Calculated properties

* Li5Ni3N3 (P-62m): GGA-PBE average volume per atom 11.7 Å^3/atom
* LaIrBN (P4/nmm): GGA-PBE average volume per atom 14.3 Å^3/atom
* Li3BiBrCl5 (P1): GGA-PBEsol average volume per atom 22.6 Å^3/atom
* NbOF2 (C2): r²SCAN average volume per atom 13.4 Å^3/atom
* Zn2SnSiO6 (R3), +1% biaxial strain in the (11-20) plane: r²SCAN average volume per atom 10.0 Å^3/atom
* GeSi3 (P3m1): GGA-PBEsol average volume per atom 20.6 Å^3/atom
* CsO2 (cesium superoxide) (Immm): r2SCAN+U average volume per atom 23.5 Å^3/atom; vs measured: CsO2 (I4/mmm): volume = 24.55 Å³/atom (diffraction)
* La2ZnSb (Fm-3m): r2SCAN+rVV10 average volume per atom 28.2 Å^3/atom